Simulation summary

[r²SCAN+U shifted to the HSE06 gap] FeMn2O12P3 (C2/c, No. 15): long-wavelength refractive index = 1.94, optical permittivity ε_opt = 3.76, refractive index n (λ = 589 nm) = 2.14, birefringence Δn at long wavelengths = 0.120, birefringence at a wavelength of 589 nm = 0.171, lowest photon energy with direct absorption coefficient α_dir ≥ 1 μm⁻¹ = 2.29 eV
[DFT-r2SCAN] Sc6PN2S3 (C2/m): Sc 3d PDOS per atom integrated over occupied states = 1.7, centre of gravity of the occupied Sc 3d states with respect to the Fermi energy = -3.44 eV, P 3p PDOS per atom integrated over occupied states = 4.0, centre of gravity of the occupied P 3p states with respect to the Fermi energy = -3.55 eV, N 2p PDOS per atom integrated over occupied states = 4.3, centre of gravity of the occupied N 2p states with respect to the Fermi energy = -4.20 eV
[TASK] CaMoSe4 (I41/a): directionally averaged hole effective mass (harmonic mean) = 0.941 mₑ
[HSE06+D3] C5H9NO3S (P1, No. 1): lattice parameter a = 5.028 Å, unit-cell parameter b = 5.813 Å, c-axis lattice parameter = 6.453 Å, density = 1.538 g cm⁻³, ⟨dNN⟩ = 1.133 Å; vs experiment: a = 5.076, b = 5.858, c = 6.504 Å (250 K, X-ray diffraction, on the paper's own axes)
[DFT-r2SCAN] Al2As2Sr (P6_3/mmc, No. 194), neutral strontium vacancy defect, Sr-rich: E_f (unrelaxed) = 2.80 eV, change in net magnetisation = 0.0 μB
[r²SCAN with HSE06 band edges] cubic magnesium phosphide, interstitial magnesium, in the growth that favours it most (remark: further charges may be stable): formation energy (EF = Eg/2) = -0.60 eV
[DFT-r2SCAN] GdScO3 (gadolinium scandate) (Imma, No. 74): shear modulus = 77.5 GPa, modulus of elasticity = 201 GPa, negative ratio of transverse to axial strain = 0.30, density = 6.55 g cm⁻³, B = 163 GPa, A^U = 0.30; vs experiment: GdScO3 (perovskite, Pnma): density 6.638 g/cm³ (from unit-cell volume)
[DFT-r2SCAN] hexagonal germanium dioxide, phosphorus-for-germanium substitution complexed with a germanium vacancy defect (remark: the host may rearrange around P_Ge–v_Ge(0); P_Ge–v_Ge can rearrange into a lower defect): acceptor level (0/1-) above Ev = 2.32 eV
[DFT-r2SCAN] IrN27Ti26 (Fm-3m, No. 225), no spin: density = 5.87 g cm⁻³, cohesive energy (E_coh) = 6.60 eV/atom, electronic density of states at the Fermi level N(EF) = 0.438 per eV per atom
[LMBJ] orpiment (As2S3) (P21/c): calculated electronic band gap = 2.51 eV; vs experiment: band gap 2.5 eV (monoclinic)
[DFT-r2SCAN] CoPt2 (P-3m1): maximum ρλ over the transport axes = 40.7 ×10⁻¹⁶ Ω m²
[DFT-r2SCAN] GaO (gallium monoxide) (P4_12_12, No. 92): refractive index for light polarized perpendicular to the c axis = 1.897, index of refraction for c-polarized light = 2.018